Values from experiment

formula	unit cell volume (lab-measured)
Y2Mo3O12 (P-421m, Z = 2, 293 K, diffraction)	562.3 Å³, or 16.54 Å³ per atom
CPO2NF2 (I-4, 56 atoms per cell, 135 K, diffraction)	837.3 Å³, or 14.95 Å³ per atom